beta-Li3TaO4; DFT (r2SCAN); E_f -2.71 eV atom⁻¹
Li2MnBr4 [Cmmm]; r²SCAN+U+rVV10; E_f -1.53 eV atom⁻¹
MgIn2S4 [R-3m]; r²SCAN+rVV10; E_f -1.02 eV atom⁻¹
N3Br [Pmc21]; vdW-DF2; E_f 0.89 eV atom⁻¹
Nb4C3 [R-3m]; DFT (r2SCAN); E_f -0.68 eV atom⁻¹
LaAuGe [P63mc]; DFT (PBE); E_f -0.90 eV atom⁻¹
BaLa4PtSi4 [Cmcm]; DFT (r2SCAN); E_f -0.81 eV atom⁻¹
AgMn(CO3)2 [P-1]; r²SCAN+U; E_f -1.46 eV atom⁻¹
TlBa2Ta3O10 [P4/mmm]; DFT (r2SCAN); E_f -3.02 eV atom⁻¹
HfTi2TaN4 [P2/m]; DFT-LDA (remark: doubtful: it includes the strain energy of another functional's geometry); E_f -1.95 eV atom⁻¹
Li2Co3O6 [C2/m]; r²SCAN+U; E_f -1.48 eV atom⁻¹
Pt2TiO6 [P42/mnm], no spin; r²SCAN+U; E_f -1.58 eV atom⁻¹
Tl2MgF4 [I4/mmm]; DFT (r2SCAN); E_f -2.74 eV atom⁻¹
SrTa2S4 [Imm2]; DFT (r2SCAN); E_f -1.56 eV atom⁻¹
AlBSF4 [F-43m]; DFT (PBEsol); E_f -1.75 eV atom⁻¹
NbOCl3 [P-421m]; DFT (r2SCAN); E_f -1.93 eV atom⁻¹ [expt.: NbOCl3 (P42/mnm): formation enthalpy = -879.5 kJ/mol, or -1.823 eV/atom (298 K)]
Ca2RuAl3 [R-3m], spin-restricted; DFT (PBE); E_f -0.35 eV atom⁻¹
KTiF5 [Imma]; r²SCAN+U; E_f -3.54 eV atom⁻¹
Lu5NiPb3 [P63/mcm]; DFT (r2SCAN); E_f -0.55 eV atom⁻¹
fluorite-type PdH2; DFT (r2SCAN); E_f 0.06 eV atom⁻¹
W2MoGe2Si4 [Cm]; DFT (PBEsol); E_f -0.32 eV atom⁻¹
CaSnO3 [Imma]; DFT (r2SCAN); E_f -2.47 eV atom⁻¹
Zr5Sn3 [P63/mcm]; DFT (r2SCAN); E_f -0.63 eV atom⁻¹ [expt.: formation enthalpy = -569.6 kJ/mol, or -0.7379 eV/atom (direct synthesis calorimetry)]
Pb2MgReO6 [Fm-3m]; DFT (r2SCAN); E_f -1.80 eV atom⁻¹
TlLaO2 [R3m]; DFT (r2SCAN); E_f -2.44 eV atom⁻¹
ScRuPtAl [F-43m]; DFT (r2SCAN); E_f -1.03 eV atom⁻¹
NbCu [P63/mmc]; PW91; E_f 0.57 eV atom⁻¹
UPSe [P4/nmm]; DFT (r2SCAN); E_f -1.31 eV atom⁻¹
NaSr4B3N6 [Im-3m]; DFT (r2SCAN); E_f -1.26 eV atom⁻¹
SrAuN [Pnma]; r²SCAN+rVV10; E_f -0.49 eV atom⁻¹
BaHf2NbN5 [Immm]; DFT (r2SCAN); E_f -1.42 eV atom⁻¹
GeSiC2 [P-4m2]; PET-MAD-S 1.6 (machine-learned potential); E_f 0.00 eV atom⁻¹